Compound  Space group  Case  Functional  V/N [A^3/atom]  expt.
HgScSBr  Pmmn  -  r2SCAN+D4  28.3  -
LaB6 (lanthanum hexaboride)  Pm-3m  -  MS2  10.1  volume 10.26 Å³/atom (diffraction)
WSiC2  P63mc  uniaxial strain ∥ [0001]: -1.5%  MACE-MPA-0 (machine-learned potential)  11.6  -
Co2CuKSe3  Fmmm  -  DFT-r2SCAN  22.7  -
In2Hg2PdCa  Pmma  -  DFT-r2SCAN  23.0  -
GaAlSb2  P-4m2  -  WC  28.8  -
TiN (titanium nitride)  -  -  SCAN  9.5  volume 9.49 Å³/atom (diffraction)
MoLiN2  R-3m  -  DFT-r2SCAN  9.6  -